Computed values

formula	space group	case	method	remark	result	experimental value
RuMn2C6As6	P-31m, #162	-	HSE12s	not the ground state	theoretical smallest direct gap 1.129 eV; largest spin moment on one atom 4.426 μB	-
Sn2CaBaO6	P4/mmm, #123	-	r2SCAN	-	theoretical smallest direct gap 2.112 eV	-
Al2HfF8	C2/m, #12	(010) biaxial strain, ε = +1%	GLLB-SC	-	theoretical smallest direct gap 4.959 eV	-
Pb3O4	Pbam, #55	(001) biaxial strain, ε = +1%	r2SCAN+rVV10	-	theoretical smallest direct gap 1.942 eV	-
CdAlPSe	R3m	-	HSE06	-	theoretical smallest direct gap 2.347 eV; hole mass (harmonic mean over directions) 0.334 m_e	-
Au2TlRbI4 (001) surface	I222, #23	8.7 Å slab	HISS+SOC	-	theoretical smallest direct gap 3.521 eV	-
TaLaN2O	Fmmm, #69	(001) biaxial strain, ε = -1.5%	PBE0	-	theoretical smallest direct gap 2.357 eV	unstrained TaLaN2O (alloy, Imma): band gap = 2.0 eV (optical measurement)
ZnTe	-	uniaxial [111] strain of -0.8%	DD-r2SCANH	-	theoretical smallest direct gap 2.475 eV	unstrained ZnTe (cubic, F-43m): band gap = 2.26 eV (300 K)
Cu2ScYO4	P-3m1, #164	(0001) biaxial strain, ε = -3.6%	B3PW91	-	theoretical smallest direct gap 4.166 eV	-
SnNb2O6	C2/c	-4.5% biaxial strain in the (001) plane	HSE06	-	theoretical smallest direct gap 2.440 eV	-
ordered Mg0.5Cd0.5Te	P-4m2, #115	(001) biaxial strain, ε = +1.5%	LDA	-	theoretical smallest direct gap 1.368 eV	-
BiRb2SbO4	C2, #5	uniaxial [100] strain of +3%	PBEsol+D3(BJ)	-	theoretical smallest direct gap 1.972 eV	-
Lu3ScS3O4	Amm2	-	HSE06	-	theoretical smallest direct gap 2.901 eV	-
sulvanite Cu3NbTe4	P-43m, #215	-	HSE06	-	theoretical smallest direct gap 2.007 eV	-
GaNaO2	I-42d, #122	-	HSE06	-	theoretical smallest direct gap 4.529 eV	-
PdTeO3	P21/m, #11	(001) biaxial strain, ε = -1%	HSE12	-	theoretical smallest direct gap 2.868 eV; median energy of the optical transitions 7.716 eV	-
MgSe	R3m, #160	uniaxial [1-100] strain of -1.6%	HSE12	-	theoretical smallest direct gap 3.969 eV	unstrained MgSe (zinc blende, F-43m): band gap = 4.05 eV (300 K)
MgHgS2	R3m	-	HSE06	-	theoretical smallest direct gap 1.586 eV	-
Bi2Sn2Te5	P-3m1, #164	-	B3LYP	-	theoretical smallest direct gap 1.165 eV	-
Al3Ga4P6As	R3m, #160	keeping the In4Al3P6As lattice	HSE06	-	theoretical smallest direct gap 1.679 eV	-
MgSrS2O8	R-3, #148	ε_biax = +3% in the (0001) plane, all other strains zero	HISS	-	theoretical smallest direct gap 9.013 eV; energy relative to the unstrained cell 9.856 meV/atom; mean in-plane stress, positive in tension 4.122 GPa	-
ordered Ga0.75Al0.25As	R3m, #160	keeping the Ga3AlP4 lattice	HSE06	-	theoretical smallest direct gap 2.315 eV	Ga0.75Al0.25As (alloy, F-43m): band gap = 1.81 eV (film, 300 K, direct, reflectivity)
AlGa2InSb4	P-42m, #111	ε_biax = +2% in the (001) plane, all other strains zero	evGW@r2SCAN	-	theoretical smallest direct gap 0.585 eV	-
Y2S2Se	Immm, #71	-	HSEsol	-	theoretical smallest direct gap 3.085 eV	-
NaLaSeSO8	P3m1, #156	-	PBEsol	-	theoretical smallest direct gap 3.778 eV	-
InZnNO	Pca21, #29	-	HISS	-	theoretical smallest direct gap 2.084 eV	-
Al2Sr3As4	C2/c, #15	ε_biax = +1.5% in the (100) plane, all other strains zero	DD-PBE0	-	theoretical smallest direct gap 1.823 eV	-
ZnAs2 (001) surface	P43212, #96	19.3 Å slab	HSEsol	doubtful	theoretical smallest direct gap 2.126 eV	bulk ZnAs2 (monoclinic, P21/c): band gap = 1.05 eV (exciton optical spectroscopy)
Pb4MgSe5	C2/m, #12	-	PBE0	-	theoretical smallest direct gap 1.879 eV	-
Zn4MgSSe4	I-4m2, #119	uniaxial [001] strain of -1%	LDA	-	theoretical smallest direct gap 1.717 eV	-
Hf2N2S	Immm, #71	uniaxial [010] strain of -2.4%	HSE06	-	theoretical smallest direct gap 3.257 eV	-
Ga3InSb2As2	Amm2, #38	-	HSE06	-	theoretical smallest direct gap 0.185 eV; shear modulus (Hill average) 35.14 GPa; Young's modulus (Hill average) 87.52 GPa; Poisson's ratio (Hill average) 0.245; Vickers hardness (empirical estimate) 5.306 GPa; longitudinal speed of sound in a polycrystal 4.369 km/s	-